First-principles data

According to r²SCAN, Zn4Sr3Si2 in C2/m, #12 has an average volume per atom of 24 Å³ per atom.
At the r2SCAN+rVV10 level, NpCeRb2S4 in P2/m, #10 shows an average volume per atom of 29 Å³ per atom.
According to r2SCAN+rVV10, Ba2Cd in I4/mmm has an average volume per atom of 46 Å³ per atom. When it is measured, the volume is 46.23 Å³/atom (diffraction).
According to SG4, Sc2Co2Zn in Immm has an average volume per atom of 15 Å³ per atom.
At the SevenNet-0+D3(BJ) (machine-learned potential) level, Sb2S2Se in R-3m, #166 (under 3 GPa) shows an average volume per atom of 23 Å³ per atom.
At the rVV10 level, C16H4Cl4N4 in P-1, #2 (under 0.5 GPa) shows an average volume per atom of 12 Å³ per atom. As measured, C16H4Cl4N4 (P-1) at ambient pressure has a volume of 12.89 Å³/atom (296 K, diffraction).
At the r²SCAN level, Co2Fe3 in I4/mmm, #139 shows an average volume per atom of 12 Å³ per atom.
At the GGA-PBEsol level, RbICl2 in P63/mmc shows an average volume per atom of 46 Å³ per atom.
According to DFT-LDA, PbCd3S2Te2 in P3m1 has an average volume per atom of 30 Å³ per atom.
At the PET-OMAD-S (machine-learned potential) level, Al2PAs in P3m1 (+1.2% biaxial strain in the (0001) plane) shows an average volume per atom of 22 Å³ per atom.
According to r2SCAN+rVV10, W2CuAc2La4O13Cl5 in P-1, #2 has an average volume per atom of 16 Å³ per atom.
At the GGA-PBEsol level, Ir2PbGe in P-6m2 shows an average volume per atom of 18 Å³ per atom.
At the r²SCAN level, InPdRhMn in I-4m2, #119 shows an average volume per atom of 16 Å³ per atom.
According to DFT-LDA, BiCdRbI6 in P312, #149 (remark: doubtful: it relaxed to a cell whose proportions differ from the given one's by over 8%) has an average volume per atom of 42 Å³ per atom.
According to DFT-LDA, CO2 in R-3m has an average volume per atom of 12 Å³ per atom. When CO2 (Pa-3) is measured, the volume is 14.82 Å³/atom (150 K, diffraction).
At the r2SCAN+rVV10 level, AuCs8Cl3 in C2/m, #12 shows an average volume per atom of 63 Å³ per atom.
According to EAM (force field), Au4Ti in I4/m, #87 (+1.5% axial strain in the [100] direction) has an average volume per atom of 17 Å³ per atom.
According to TM, FeIrMnGa in F-43m has an average volume per atom of 13 Å³ per atom.
According to r²SCAN, beta′-MoO3 has an average volume per atom of 13 Å³ per atom. In experiments on it, the volume is 13.18 Å³/atom (diffraction).
According to r²SCAN, Sr2CdC3N6 in C2/m has an average volume per atom of 16 Å³ per atom.
At the r2SCAN+rVV10 level, IrSnS4 in C2/m, #12 shows an average volume per atom of 20 Å³ per atom.
At the r²SCAN level, WTiHf in Imma, #74 shows an average volume per atom of 18 Å³ per atom.
At the r²SCAN level, Na6HgO4 in P63mc shows an average volume per atom of 15 Å³ per atom.
According to r²SCAN, AlIr2TiCa in I-4m2, #119 has an average volume per atom of 19 Å³ per atom.
According to MACE-MPA-0 (machine-learned potential), Bi3SnHf2 in P-4m2, #115 has an average volume per atom of 26 Å³ per atom.
At the r²SCAN level, ilmenite-type MgGeO3 in R-3 shows an average volume per atom of 10 Å³ per atom. Experiment gives MgGeO3 (R-3) a volume of 9.67 Å³/atom (diffraction).
According to HSE06+D3, C16H10ZnN4O2 in P-1, #2 (+2.4% axial strain in the [100] direction) has an average volume per atom of 10 Å³ per atom.
According to r²SCAN, PdCoP in P4/nmm, #129 has an average volume per atom of 12 Å³ per atom.
At the GGA-PBEsol level, Ba2AuCu in R3m shows an average volume per atom of 36 Å³ per atom.
According to r²SCAN, La3GdCu2O8 in P4mm has an average volume per atom of 14 Å³ per atom.
According to r²SCAN, CrNaP2S6 in P21/c, #14 has an average volume per atom of 23 Å³ per atom.
At the r²SCAN level, Al3Ag2Y2 in Cmcm, #63 shows an average volume per atom of 21 Å³ per atom.